Calculated properties

r²SCAN gives CaY2Ag3 [P-3m1] a nearest neighbours (Y–Ag) of 3.08 Å and a nearest neighbours (Ca–Ag) of 3.14 Å. HSE06 with spin–orbit coupling gives holes in K2CuP [Cmcm] a Seebeck coefficient at 300 K (doping 1e+18 per cm³) of 596 μV/K, a Seebeck coefficient at 300 K (doping 1e+19 per cm³) of 400 μV/K, a Seebeck coefficient at 300 K (doping 1e+20 per cm³) of 219 μV/K and a Seebeck coefficient at 300 K (doping 1e+21 per cm³) of 103 μV/K. r2SCAN+SOC gives Ba3MgAg2 [P4/mmm] a calculated band gap of 0.00 eV. HSE predicts that Z-phase NbCrN (ε_[001] = +2%, uniaxial) (remark: without LO-TO splitting) has a top optical phonon of 598 cm⁻¹. r²SCAN predicts that Sr2AgZn [P21/m] has a permittivity at 633 nm (ε1) of -9.4 and a permittivity at 633 nm (ε2) of 8.2. r²SCAN gives the Zr2Ni/ZnS(110) interface an interface energy of -0.57 J/m². r²SCAN predicts that Sr4Al6O12S [I-43m] (remark: signs depend on the cell's orientation) has a second-harmonic coefficient (d14) of -0.74 pm/V. r²SCAN predicts that Au2GeMoO6 [C2/m] has a volume of 15.6 Å³ per atom. r²SCAN predicts that TaCo4Zn [F-43m] has a log moment slope with log volume of 1.54 and a hydrostatic bulk modulus of 196 GPa. r2SCAN+rVV10 gives C14H10N6S4Zn [P21212] a field gradient Vzz (Zn) of 1.47 ×10²¹ V/m², a field gradient's asymmetry (Zn) of 0.44, a quadrupole coupling size (Zn) of 4.33 MHz and a highest NQR line (Zn) of 1.26 MHz. r2SCAN+rVV10 gives C4H6ClLiN2 [Pca21] an energy of formation of -0.31 eV per atom. HSE predicts that La2CrO6 [C2/c] has a calculated widest gap near the Fermi level of 3.542 eV and a calculated gap between filled and empty levels of 3.542 eV. Experiment gives it a band gap of 2.39 eV (powder, diffuse reflectance absorption edge).